| compound | symmetry | case | measured | method | result |
|---|---|---|---|---|---|
| Cs4Pb3F10 | Pc | - | - | a learned potential, harmonic, at constant volume, on a structure that the potential relaxed and DFT didn't | harmonic heat capacity at 298 K by a learned potential 403 J/(mol K) |
| LiI | P63/mmc | temperature: 300 | LiI (Fm-3m): standard entropy = 87 J/(mol K) (298 K) | self-consistent phonons (a learned potential corrected by PBEsol, on DFT's structure as the potential relaxed it when warm) | vibrational entropy at 300 K by SCPH in a potential corrected to PBEsol 82.0 J/(mol K); temperature from which it is stable by SCPH in a potential corrected to PBEsol 0.0 K |
| lithium zirconium nitride (Li2ZrN2) | P-3m1 | - | - | r2SCAN, harmonic | ratio of the lowest phonon gap's upper edge to its lower (1 if there is no gap) by r2SCAN 1; zero-point energy by r2SCAN 77.4 meV per atom; vibrational entropy at 298 K by r2SCAN 71.0 J/(mol K) |
| Th4Ge3 | I-43d | - | - | PBEsol, quasi-harmonic to first order, at constant pressure, with the electrons' part, if any | heat capacity at constant pressure at 300 K by PBEsol 175.0 J/(mol K) |
| NbO | Pm-3m | at 1.5 GPa | NbO (Pm-3m) at ambient pressure: linear thermal expansion coefficient = 4.8 10⁻⁶/K (295 to 1123 K, quoted in a table), heat capacity = 9.86 cal/(mol K) (298 K), standard entropy = 48.1 J/(mol K) (298 K) | PET-OMAD-S (machine-learned potential) | lowest optical phonon at the zone centre (negative if imaginary) 143.4 cm⁻¹; mean linear thermal expansion coefficient at 300 K 5.488 10⁻⁶/K; mean Grüneisen parameter at 300 K 1.449; heat capacity at constant pressure at 300 K 40.96 J/(mol K); entropy at 298.15 K 42.62 J/(mol K) |
| Al3Pd2La | C2/m | - | - | PBEsol, quasi-harmonic to first order, at constant pressure, with the electrons' part, if any | heat capacity at constant pressure at 300 K by PBEsol 144.0 J/(mol K) |
| anatase (titanium dioxide) (TiO2) | - | - | linear thermal expansion coefficient = 10.2 10⁻⁶/K (anatase, polycrystal), heat capacity = 55.3 J/(mol K) (anatase, 298.15 K), standard entropy = 49.92 J/(mol K) (anatase, 298 K); TiO2 (rutile, P42/mnm): Grüneisen parameter = 1.3 (298 K) | PET-OMAD-S (machine-learned potential) | lowest optical phonon at the zone centre (negative if imaginary) 124.6 cm⁻¹; mean linear thermal expansion coefficient at 300 K 6.415 10⁻⁶/K; mean Grüneisen parameter at 300 K 1.272; heat capacity at constant pressure at 300 K 56.61 J/(mol K); entropy at 298.15 K 52.50 J/(mol K) |
| Ni2LaH5 | Cmm2 | element: H | - | PBEsol, harmonic, at constant volume | harmonic heat capacity at 298 K by PBEsol 92.8 J/(mol K) |
| ordered Cd0.5Zn0.5Te | P3m1 | - | - | PBEsol | lowest optical phonon at the zone centre (negative if imaginary) 31.76 cm⁻¹; mean linear thermal expansion coefficient at 300 K 6.263 10⁻⁶/K; thermal expansion coefficient across the c axis at 300 K 6.712 10⁻⁶/K; mean Grüneisen parameter at 300 K 0.651; heat capacity at constant pressure at 300 K 48.60 J/(mol K); entropy at 298.15 K 89.34 J/(mol K) |
| Zn2CaAs2 | P-3m1 | - | - | PBEsol | lowest optical phonon at the zone centre (negative if imaginary) 61.59 cm⁻¹; mean linear thermal expansion coefficient at 300 K 14.11 10⁻⁶/K; thermal expansion coefficient across the c axis at 300 K 11.79 10⁻⁶/K; thermal expansion coefficient along the c axis at 300 K 18.74 10⁻⁶/K; mean Grüneisen parameter at 300 K 1.403; heat capacity at constant pressure at 300 K 121.00 J/(mol K) |
| cubic SRO (SrRuO3) | - | double counting: following, kelvin: 600 | SrRuO3 (Pnma): Sommerfeld coefficient = 33 mJ/(mol K²) | PBEsol+DMFT at 600 K | magnetic ions' share of the states at the poorer edge of the gap by DMFT, taken as 0 if there is no gap or a wide band sets it 0.0 %; electronic heat capacity coefficient by DMFT 39.5 mJ/(mol K²) |
| matlockite-type bismuth oxide iodide (BiOI) | - | - | - | r2SCAN+rVV10, harmonic | ratio of the lowest phonon gap's upper edge to its lower (1 if there is no gap) by r2SCAN 1.49; zero-point energy by r2SCAN 32.3 meV per atom; vibrational entropy at 298 K by r2SCAN 114.3 J/(mol K) |
| Ca2SbO6H3 | P6_3cm | - | - | a learned potential, harmonic, on a structure that the potential relaxed and DFT didn't | ratio of the lowest phonon gap's upper edge to its lower (1 if there is no gap) by a learned potential 1.04; zero-point energy by a learned potential 128.2 meV per atom; vibrational entropy at 298 K by a learned potential 170 J/(mol K) |
| hydrogen fluoride (HF) | Cmc2_1 | - | - | PBEsol, harmonic | ratio of the lowest phonon gap's upper edge to its lower (1 if there is no gap) by PBEsol 2.21; zero-point energy by PBEsol 158.7 meV per atom; vibrational entropy at 298 K by PBEsol 42.8 J/(mol K); harmonic heat capacity at 298 K by PBEsol 25.4 J/(mol K) |
| HgTe | F-43m | - | Grüneisen parameter = -1.2 (zincblende, low-temperature limit, from thermal expansion), heat capacity = 53.8 J/(mol K) (300 K), standard entropy = 106.7 J/(mol K) (298 K) | PBEsol | mean Grüneisen parameter at 300 K 0.604; heat capacity at constant pressure at 300 K 49.14 J/(mol K); entropy at 298.15 K 106.24 J/(mol K) |
| Li4TiGeO6 | Cm | - | - | r2SCAN, quasi-harmonic to first order, at constant pressure, with the electrons' part, if any | heat capacity at constant pressure at 300 K by r2SCAN 218 J/(mol K) |
| ZnLiKCl4 | I-4 | - | - | a learned potential, harmonic, at constant volume, on a structure that the potential relaxed and DFT didn't | harmonic heat capacity at 298 K by a learned potential 162.4 J/(mol K) |
| AlIrMg | F-43m | - | - | a learned potential, quasi-harmonic to first order, at constant pressure, on a structure that the potential relaxed and DFT didn't | heat capacity at constant pressure at 300 K by a learned potential 68.7 J/(mol K) |
| magnesium antimonide (Mg3Sb2) | C2/m | - | Mg3Sb2 (P-3m1): linear thermal expansion coefficient = 22.3 10⁻⁶/K (polycrystal, 300 to 773 K, dilatometry), heat capacity = 120 J/(mol K) (290 to 373 K, mean over 17-100 C), standard entropy = 136.7 J/(mol K) (298 K) | PET-OMAD-S (machine-learned potential) | mean linear thermal expansion coefficient at 300 K 16.99 10⁻⁶/K; mean Grüneisen parameter at 300 K 1.488; heat capacity at constant pressure at 300 K 121.10 J/(mol K); entropy at 298.15 K 188.65 J/(mol K) |
| ZrNa2Ge2O7 | P-1 | - | - | PBEsol, quasi-harmonic to first order, at constant pressure | heat capacity at constant pressure at 300 K by PBEsol 235 J/(mol K) |
| ZnNaAs | P4/nmm | - | - | PET-OMAD-S (machine-learned potential) | entropy at 298.15 K 112.14 J/(mol K) |
| orthorhombic perovskite TiHoO3 | - | element: O | - | r2SCAN, harmonic, at constant volume | harmonic heat capacity at 298 K by r2SCAN 99.0 J/(mol K) |
| WGe2 | Pnma | element: Ge | - | PBEsol, harmonic, at constant volume | harmonic heat capacity at 298 K by PBEsol 69.6 J/(mol K) |
| Al(SeO3)Br·6H2O | R3 | - | - | a learned potential, harmonic, at constant volume, on a structure that the potential relaxed and DFT didn't | harmonic heat capacity at 298 K by a learned potential 302 J/(mol K) |